Simulation summary

Formula & Space group & System & experimental value & Method & Remark & Result \\
\hline
ZnSc4N2S & P-6m2 & - & - & r²SCAN & - & number of electrons in occupied 3p states per S atom 4.8; E$_{F}$-referenced center of mass of the occupied S 3p partial DOS -4.79 eV \\
cadmium zinc tin arsenide CdZnSn$_{2}$As$_{4}$ & I$\bar{4}$, No. 82 & pressure: 1.5 GPa & - & GGA-PBEsol & - & lowest Γ-point phonon frequency excluding acoustic modes (imaginary reported as negative) 45.21 cm-1 \\
hafnium iridium gallium boride Hf$_{2}$Ir$_{5}$GaB$_{2}$ & P4/mbm, No. 127 & - & - & r²SCAN & - & calculated band-gap energy (incl. SOC) 0.00 eV \\
Ti2Sn3O10 & Pca21 & - & - & r²SCAN & - & cell volume per atom 11.4 Å³ per atom \\
barium copper chromium oxide BaCuCr$_{2}$O$_{8}$ & P$\bar{1}$, No. 2 & - & - & r²SCAN & - & elastic stiffness constant C$_{24}$ 2.1 GPa; elastic stiffness constant C$_{25}$ -2.3 GPa; elastic stiffness constant C$_{26}$ 2.1 GPa; elastic stiffness constant C$_{34}$ -11.0 GPa; elastic stiffness constant C$_{35}$ -6.3 GPa; elastic stiffness constant C$_{36}$ 1.7 GPa \\
calcium indium gallium arsenide Ca$_{2}$InGaAs$_{2}$ & P4mm, No. 99 & pressure: 3 GPa & - & HSE06 & - & lowest Γ-point phonon frequency excluding acoustic modes (imaginary reported as negative) 51.70 cm-1 \\
Zn-Hf-Pt-Pd compound ZnHfPtPd & F$\bar{4}$3m, No. 216 & - & - & optB88-vdW & - & calculated energy gap 0.00 eV \\
bismuth magnesium gold telluride BiMgAuTe$_{3}$ & P2$_{1}$/m, No. 11 & - & - & HSE06 & - & calculated energy gap 0.00 eV \\
Na3AlF6 & P21/c & - & - & r²SCAN & - & frequency of the most intense IR-active phonon 573 cm-1; band strength A of the most intense IR absorption 389 km/mol; total intensity of the IR-active modes 2129 km/mol; highest polar LO phonon frequency 683 cm-1 \\
yttrium scandium selenide YScSe$_{3}$ & Imm2, No. 44 & - & - & r2SCAN+rVV10 & - & cell volume per atom 26.5 Å³ per atom \\
C24H26N8 & P-1 & - & - & HSE06 & - & calculated minimum vertical gap between the valence and conduction bands 3.77 eV; calculated band-gap energy (incl. SOC) 3.73 eV \\
AgCd2InS4 & I-42m & - & - & r2SCAN+rVV10 & - & K$_{0}$ 63 GPa \\
Ti$_{3}$Nb$_{3}$Ge$_{2}$Si & P$\bar{6}$2m, No. 189 & - & - & r²SCAN & - & ħω_p (intraband, unscreened) 2.08 eV; minimum unscreened plasma energy over polarizations 1.73 eV; lowest bulk plasmon energy 19.20 eV; plasmonic figure of merit −ε′/ε″ at 633 nm 0.17; solar absorptance α$_{s}$ (opaque) 43 %; luminous transmittance of a 10 nm thick film 21 % \\
K$_{5}$La$_{4}$Si$_{4}$O$_{16}$F & I$\bar{4}$, No. 82 & holes in the valence band & - & r2SCAN + spin-orbit coupling & The holes are so heavy that they may hop rather than move in bands, which the calculation assumes & Seebeck coefficient at 300 K and a carrier concentration of 1e+18 cm⁻³ 782 uV/K; Seebeck coefficient at 300 K and a carrier concentration of 1e+19 cm⁻³ 583 uV/K; Seebeck coefficient at 300 K and a carrier concentration of 1e+20 cm⁻³ 385 uV/K; Seebeck coefficient at 300 K and a carrier concentration of 1e+21 cm⁻³ 188 uV/K \\
cubic CsVF$_{3}$ & - & - & - & r2SCAN+U & - & electron effective mass 2.50 m0 \\
(1$\bar{1}$1) Be$_{8}$(SeO$_{5}$)(SeO$_{4}$)$_{7}$ surface & P1, No. 1 & - & - & r²SCAN & may be polar & surface energy γ 0.62 J m⁻² \\
NbOCl3 & P-421m & - & volume = 23.43 Å³/atom (diffraction) & r2SCAN+rVV10 & - & cell volume per atom 22.8 Å³ per atom \\
Y-Cd-Ag compound Y$_{3}$Cd$_{2}$Ag & P4/mmm, No. 123 & - & - & GGA-PBEsol & - & lowest Γ-point phonon frequency excluding acoustic modes (imaginary reported as negative) 67.67 cm-1; basal-plane resistivity due to electron-phonon scattering at 300 K 47.55 μΩ-cm; c-axis electron-phonon resistivity at 300 K 56.31 μΩ-cm; λ$_{ep}$ 0.454; mean free path l$_{e}$ of conduction electrons at 300 K 3.256 nm \\
Li$_{2}$In$_{2}$SiSe$_{6}$ & Cc & Sm incorporated on the In sublattice, site 4a at 0.34 0.07 0.01, in the growth that favours it most & - & r2SCAN+rVV10 with HSE06 band edges & - & formation energy with the Fermi level at midgap 0.66 eV \\
Sc-Mg-Ir compound ScMgIr$_{2}$ & Fm$\bar{3}$m, No. 225 & - & - & r²SCAN & - & ε″ (interband, 0.5 eV) 16; ε″ (interband, 0.75 eV) 9.7; ε″ (interband, 1 eV) 9.8; ε″ (interband, 1.25 eV) 10; ε″ (interband, 1.5 eV) 17; ε″ (interband, 2 eV) 14 \\
1L SnO on a Ru (0001) electrode & - & - & - & r2SCAN+rVV10 with HSE06 band edges & this method failed a lab check: a barrier's change between two contacts, against spectra & n-type SBH 1.696 eV; p-type SBH 2.292 eV \\
CsCd4P2As & P4/mmm & on the lattice of CsMg4P2As & - & r²SCAN & - & lowest Γ-point phonon frequency excluding acoustic modes (imaginary reported as negative) 43.77 cm-1 \\
TaNb2Mo5 & I4/mmm & - & - & r²SCAN & - & magnitude of C$_{Q}$(Nb) 5.35 MHz; highest NQR transition frequency for Nb 0.891 MHz \\
Magnéli phase W$_{18}$O$_{49}$ & - & - & - & r2SCAN+U & - & density of states at the Fermi level 0.093 per eV per atom \\
barium yttrium copper sulfide BaYCuS$_{3}$ & Cmcm, No. 63 & holes in the valence band & - & r2SCAN + spin-orbit coupling & - & Seebeck coefficient at 900 K and a carrier concentration of 1e+18 cm⁻³ 726 uV/K; Seebeck coefficient at 900 K and a carrier concentration of 1e+19 cm⁻³ 530 uV/K; Seebeck coefficient at 900 K and a carrier concentration of 1e+20 cm⁻³ 336 uV/K; Seebeck coefficient at 900 K and a carrier concentration of 1e+21 cm⁻³ 161 uV/K \\
Ru-Rh-Al compound Ru$_{2}$RhAl$_{3}$ & P4/mmm, No. 123 & - & - & r²SCAN & - & electronic density of states near the Fermi level (within about 0.2 eV) 0.572 states/eV per atom \\
lithium protactinium vanadium sulfide LiPaVS$_{4}$ & Imma, No. 74 & - & - & r²SCAN & - & net spin moment 0.00 μ_B/atom \\
zirconium zinc carbide Zr$_{3}$Zn$_{3}$C & Fd$\bar{3}$m, No. 227 & - & - & r²SCAN & - & superconducting gap parameter Δ 0.70 meV; relative spread of SC gap values 25 %; London length λ$_{L}$ 140 nm; SC coherence length (ξ) 27 nm; γ (with electron-phonon mass enhancement) 24 mJ/(K² mol of formula units); density of states at the Fermi level for both spins 0.87 per eV per atom \\
strontium zinc oxide SrZnO$_{2}$ & Pnma, No. 62 & - & - & r²SCAN & - & conduction-band Fröhlich electron–phonon coupling constant 1.65; binding energy of the electron polaron 97 meV; polaron effective mass m*$_{p}$ (electron) 0.46 m0; hole–LO-phonon Fröhlich coupling α$_{h}$ 5.49; binding energy E$_{pol}$ of a hole polaron 351 meV; mean energy of the longitudinal polar phonons 58 meV \\
Zr-Ru-Ga compound ZrRu$_{6}$Ga$_{5}$ & Cmmm, No. 65 & - & - & r²SCAN & - & K$_{0}$ 216 GPa \\
potassium palladium hydride K$_{2}$PdH$_{6}$ & Fm$\bar{3}$m, No. 225 & - & - & r²SCAN & - & cell volume per atom 14.9 Å³ per atom \\
Ba-Cu-Au-Bi compound Ba$_{2}$CuAu$_{6}$Bi & C2/m, No. 12 & - & - & r²SCAN & - & magnitude of C$_{Q}$(Cu) 20.3 MHz; highest NQR transition frequency for Cu 10.2 MHz; bismuth electric field gradient (V$_{zz}$) 65.9 ×10²¹ V/m²; EFG asymmetry parameter η at the Bi site 0.97; magnitude of C$_{Q}$(Bi) 672 MHz; highest NQR transition frequency for Bi 103 MHz \\